First-principles data

Ca3Si2P2N8 [P-4, #81] was studied in an estimate of Ce³⁺'s light (PBEsol ΔSCF and a learned potential's force constants), where its estimated FWHM of each of the two Ce³⁺ emission bands at room temperature equals 175 meV.